Calculated properties

Compound; Symmetry; Case; Method; Remark; Result; observed
tetragonal Sr4As2O; I4/mmm, no. 139; interstitial Sr, at the chemical potential limit most favorable to the defect; r²SCAN+rVV10 with HSE06 band edges; further charges may be stable; "E_f(q = +2, EF = E_VBM) -1.31 eV; E_f(q = 0, EF = E_VBM) 2.32 eV"; -
Dy4Rh7Ge6; Im-3m; -; r²SCAN; 4f moments left out; net spin moment 0.00 μB per atom; -
tetragonal WBaC2; P4/nmm, no. 129; -; r²SCAN+rVV10; -; net spin moment 0.00 μB per atom; -
Sc5AlSn3; P63/mcm; -; r²SCAN; -; density of states at the Fermi energy including spin-orbit interaction 0.85 per eV per atom; -
tetragonal GaCu4; I-42m, no. 121; -; r²SCAN; -; density of states within about 0.2 eV of the Fermi energy 0.378 states/eV per atom; -
trigonal Cs3ClF2; P-3m1, no. 164; -; r²SCAN+rVV10; -; "electron mass m* in the basal (ab) plane 0.47 m₀; effective mass of electrons along the crystallographic c axis 0.48 m₀"; -
orthorhombic AlSrB3O7; Cmme, no. 67; -; r²SCAN; -; "electron DOS mass mde 0.80 m₀; effective density of states in the conduction band at 300 K 1.8e+19 cm⁻³; energy offset of the second conduction band from the first 0.53 eV; hole effective mass mh* 1.9 m₀; mh* (DOS) 3.0 m₀; effective density of states in the valence band at 300 K 1.3e+20 cm⁻³"; -
orthorhombic Sn2Sc; Cmcm, no. 63; -; GGA-PBEsol; -; frequency of the lowest Γ-point optical mode (negative values denote imaginary frequencies) 60.32 1/cm; -
hexagonal Zn3Cu2Zr; P6/mmm, no. 191; -; r²SCAN; -; "modulus of rigidity (G) 72.1 GPa; tensile modulus 183 GPa; ν 0.27; crystal density 7.91 g/cm³; bulk modulus 132 GPa; universal anisotropic index 0.06"; -
cubic Al2Co3Si3O12; Ia-3d, no. 230; -; PBE0; -; calculated min. direct gap 5.84 eV; -
triclinic C4H4Mn3O10P2; P-1, no. 2; -; r²SCAN+U+rVV10; -; V/N 10.7 Å³/atom; volume = 10.93 Å³/atom (293 K, diffraction)
Sb(0001) coating on MoSi-terminated A15-type Mo3Si(001); -; -; r²SCAN+rVV10; -; "work of separation W_sep 1.36 J/m²; work of adhesion (capped at twice the metal surface energy) 0.60 J/m²; Young contact angle θY 0 degrees; interfacial spacing d 2.41 Å"; -
cubic CrW2Ti; F-43m, no. 216; -; r²SCAN; -; V/N 15.0 Å³/atom; -
L12 Al3Hf; -; -; r²SCAN; -; "absolute Raman scattering efficiency of the strongest line 0 ×10⁻⁹ per cm per sr; Raman scattering efficiency dS/dΩ summed over all modes 0 ×10⁻⁹ per cm per sr"; -
EuIrIn4; Cmcm; -; r²SCAN; -; "5d-projected local density of states at the Fermi level per eV per europium atom 0.42; 4f-projected local density of states at the Fermi level per eV per europium atom 0.75; 5d-projected local density of states at the Fermi level per eV per iridium atom 0.42; 5s-projected local density of states at the Fermi level per eV per indium atom 0.045; 5p-projected local density of states at the Fermi level per eV per indium atom 0.28"; -
FrMn4O8; C2/m; -; r²SCAN+U; -; calculated band gap Eg 0.27 eV; -